Calculated properties

With r2SCAN+rVV10, we obtain for Pmmn CuTe(001) on Pnma MoO3(100) a d_min (film–substrate) of 3.04 Å and an interfacial dipole of -2.13 eV.
Calculations on K₃GdB₂O₆ (space group Pnma, No. 62) with an estimate of Ce³⁺'s light (r2SCAN+U ΔSCF and a learned potential's force constants, scaled to measurement) yield an estimated photon energy of 5d → 4f emission from trivalent cerium of 3.49 eV.
Calculations on the barium neodymium iron oxide Ba₂Nd₂Fe₄O₁₁ (space group Cmmm, No. 65) with r2SCAN+U yield an elastic tensor component C44 of 80.5 GPa, an elastic tensor component C55 of 118 GPa and an elastic tensor component C66 of 78.4 GPa.
With MS1, we obtain for A15 Mo3Pt (space group Pm-3n) (-2% biaxial strain in the (001) plane) a cell volume per atom of 15 Å³/atom. In experiments on unstrained Mo3Pt (Pm-3n), the volume is 15.50 Å³/atom (diffraction).
With HSE06, we obtain for the yttrium ruthenium silicide Y₂RuSi (space group P4/mmm, No. 123) an elastic stiffness constant C13 of 69.93 GPa, an elastic stiffness constant C33 of 132.4 GPa, an elastic stiffness constant C44 of 57.07 GPa, a Poisson's ratio (Voigt–Reuss–Hill average) of 0.296, a longitudinal sound velocity v_l (polycrystalline) of 5.078 km s⁻¹ and a polycrystalline transverse sound velocity of 2.735 km s⁻¹.
Calculations on the La-Fe-Al compound LaFeAl₄ (space group P2₁/m, No. 11) with r2SCAN yield a magnetic moment per atom of 0.0 μ_B/atom.
With LDA, we obtain for the Pa-Ni-Os-Be compound PaNi₂OsBe₂ (space group Cmmm, No. 65) a formation enthalpy of -0.4 eV per atom.
Calculations on a slab model of the (001) surface of IrGeSe (~14 Å thick, indexed on the ordered crystal's axes, outermost Se replaced by Te) with N12 yield a calculated electronic band gap of 0.0 eV.
With HSE06+BSE, we obtain for rubidium hexafluoroscandate (Rb₃ScF₆) (space group Fm3̄m, No. 225) a lowest direct exciton binding energy of 2.384 eV, a photon energy of the first optically allowed exciton resonance of 6.085 eV, an onset of the high-absorption region (α ≥ 10/μm) of 6.551 eV, an optical reflectance for 589 nm light of 3.971 % and a refractive index n (λ = 589 nm) of 1.498.
With HSE06+BSE, we obtain for Li3TaO4 (space group Pmn21) (at 7.5 GPa) a lowest direct exciton binding energy of 1.025 eV, a photon energy of the first optically allowed exciton resonance of 4.718 eV and a refractive index n at 589 nm with electron-hole interaction of 1.964.
With r2SCAN+rVV10, we obtain for Lu₂Sn₂O₇ (110)/Cu₃VS₄ (110) a d_min (film–substrate) of 1.87 Å.
With r2SCAN+rVV10, we obtain for Cd2SeS (space group I-42d) a density of 5.23 g/cm^3, an energy above the convex hull of competing phases of 4 meV per atom and a crystal binding energy relative to isolated atoms of 2.86 eV per atom.
With PET-OMat-S+D3(BJ) (machine-learned potential), we obtain for PbH₃Cl (space group Cmc2₁, No. 36) a lowest zone-center optical phonon frequency (negative if imaginary) of 24.23 cm⁻¹.
With N12-SX, we obtain for the francium potassium sodium arsenide FrKNaAs (space group P3̄m1, No. 164) a calculated minimum direct band gap of 0.207 eV.
With r2SCAN, we obtain for the chromium manganese tin nitride CrMn₆SnN₂ (space group P4/mmm, No. 123) a R(450 nm) of 45 %, a R(550 nm) of 50 %, a R(633 nm) of 51 % and a R(650 nm) of 51 %.
Calculations on MnPd2Pt5 (space group I4/mmm) with r2SCAN yield a small-sphere absorption in water over the 400–700 nm range of 13 μm²/μm³ and a small-sphere absorption in water over the 700–1350 nm range of 2.8 μm²/μm³.
With r2SCAN, we obtain for a (100) slab of Co-Pd compound CoPd₂ (space group C2/m, No. 12) (14.5 Å slab) a density of states within about 0.2 eV of the Fermi energy of 0.751 states/eV per atom, a spin polarization ratio near the Fermi energy of -67.65 % and a largest local magnetic moment (spin contribution) of 2.274 μB.
With HSE06+D3, we obtain for lead diselenide (PbSe₂) (space group P3̄m1, No. 164) a formation enthalpy of -0.1 eV per atom.
Calculations on LiLaP4O12 (space group C2/c) with r2SCAN yield an averaged LO-phonon energy E_LO of 66 meV.
With HSEsol, we obtain for BaSrCdLaTe4 (space group P2/m) (remark: doubtful: the average over energy may be far from the value at the Fermi level itself, and can even change the other way) a density of states within about 0.4 eV of the Fermi energy of 0.399 states/eV per atom.
With r2SCAN, we obtain for the yttrium scandium selenide YSc₂Se₄ (space group P2/m, No. 10) an imaginary part of the dielectric constant due to interband transitions at 0.5 eV of 0.72, an imaginary part of the dielectric constant due to interband transitions at 0.75 eV of 0.49, an imaginary part of the dielectric constant due to interband transitions at 1 eV of 0.46, an imaginary part of the dielectric constant due to interband transitions at 1.25 eV of 0.64, an imaginary part of the dielectric constant due to interband transitions at 1.5 eV of 1.0 and an imaginary part of the dielectric constant due to interband transitions at 2 eV of 0.73.
With r2SCAN+rVV10, we obtain for ThSe2I2 (space group P-1) a NN Se–Se separation of 2.36 Å, a shortest Th–Se bond length of 2.96 Å and a shortest Th–I bond length of 3.16 Å.
With r2SCAN+rVV10, we obtain for C₁₅H₁₆N₂OS (space group P2₁, No. 4) a shortest C–H bond length of 1.08 Å, a shortest C–O bond length of 1.20 Å, a shortest C–N bond length of 1.27 Å, a NN C–C separation of 1.35 Å and a shortest C–S bond length of 1.80 Å.
With MACE-MPA-0 (machine-learned potential), we obtain for the Ti-Pd-In compound TiPd₂In (space group P4/mmm, No. 123) an elastic stiffness constant C44 of 41.14 GPa and a Poisson's ratio (Voigt–Reuss–Hill average) of 0.361.